First-principles data

Calculations on a V_As center in beta-LiAsSe2 (in the growth that favours it most) with r2SCAN with HSE06 band edges yield a ΔH_f (E_F = E_VBM + E_g/2) of 0.83 eV.
Calculations on TlNO3-III (space group Pnma) with r2SCAN yield a 6s-projected electron count per Tl site in the occupied bands of 1.9, a mean energy of the filled thallium 6s states measured from the valence band edge of -2.63 eV, a 6p-projected electron count per Tl site in the occupied bands of 0.5, a mean energy of the filled thallium 6p states measured from the valence band edge of -4.59 eV, a 2p-projected electron count per N site in the occupied bands of 1.8 and a mean energy of the filled nitrogen 2p states measured from the valence band edge of -7.81 eV.
Experimentally, YIr2 (Fd-3m) has a formation enthalpy of -178.2 kJ/mol (powder, direct synthesis calorimetry at 1473 K). Calculations on C15 YIr2 (space group Fd-3m) with PBE+D3 yield a ΔE_f of -0.80 eV per atom.
Calculations on R-3m RbSmSe2(10-14) on P63mc BeO(11-20) with r2SCAN+rVV10 with HSE06 band edges (remark: 4f levels left out) yield a hole barrier from the film into the substrate of 3.39 eV and an electron barrier from the substrate into the film of -3.69 eV.
With PET-MAD-S 1.6 (machine-learned potential), we obtain for Zn2PdAgTi8 (space group I4/mmm) (+0.5% uniaxial strain along [001]) (remark: doubtful: it relaxed to a cell whose proportions differ from the given one's by over 8%) a V/N of 16.4 Å^3/atom.
Calculations on TbPO4 (space group P21/c) with r2SCAN (remark: 4f levels left out) yield an energy above the convex hull of 29 meV atom⁻¹ and a volumetric mass density of 6.16 g cm⁻³.
With r2SCAN, we obtain for Co3Cs2S4 (space group Ibam) a S a-axis RMS displacement at 298 K of 0.107 Å, a root mean square displacement (RMSD) of S along the crystallographic b axis at 298 K of 0.108 Å and a S c-axis RMS displacement at 298 K of 0.113 Å.
Calculations on RuSbAs (space group Pmn21) (on the lattice of NiSbAs) with r2SCAN yield a density of states N(E) averaged over approximately E_F ± 0.2 eV of 0.688 states/eV per atom.
With r2SCAN with HSE06 band edges, we obtain for interstitial N in Zn3WN4 (space group Pmn21) (in equilibrium with the phases into which the crystal would decompose) (remark: further charges may be stable) a defect formation energy of the -3 charge state for E_F at the valence band edge of 13.96 eV.
With r2SCAN, we obtain for Sn4Cu4Ce3 (space group Immm) a 5s-projected electron count per Sn site in the occupied bands of 1.4, an E_F-referenced center of mass of the occupied Sn 5s partial DOS of -7.49 eV, a 5p-projected electron count per Sn site in the occupied bands of 3.1 and an E_F-referenced center of mass of the occupied Sn 5p partial DOS of -2.30 eV.
With r2SCAN+rVV10, we obtain for a film of CdZnTe2(001) [zincblende (100)] on Ba2SnO4(001) an ideal work of separation (W_sep) of 0.63 J m-2, a shortest interfacial contact distance of 1.92 Å and an interface dipole Δ of 2.67 eV.
Calculations on Co2CrTe6 (space group R3) with r2SCAN yield a K_0 of 56 GPa.
With r2SCAN, we obtain for Zn8Pd (space group I4/mmm) a plasma energy ħω_p of 7.91 eV, a √⟨v_F²⟩ of 13.3 ×10⁵ m/s, a product of resistivity and mean free path of 10.9 ×10⁻¹⁶ Ω m², a minimum plasma frequency of 7.45 eV, a maximum Drude plasma frequency of 8.75 eV and a ρλ product along the best axis of 9.30 ×10⁻¹⁶ Ω m².
Calculations on La6Ni2Ir (space group P21/c) with r2SCAN yield a calculated VBM–CBM gap of 0.00 eV.
Calculations on a-Al0.61Si0.39O1.695 with r2SCAN+rVV10 (remark: a learned potential made the glass) yield a specific mass of 2.75 g cm⁻³.
With r2SCAN+rVV10, we obtain for K3AcPu2Te6 (space group C2/m) an energy above the convex hull of 4 meV atom⁻¹, an E_coh of 3.97 eV per atom, a volumetric mass density of 5.82 g cm⁻³ and a ΔH_f (incl. SOC) of -1.532 eV per atom.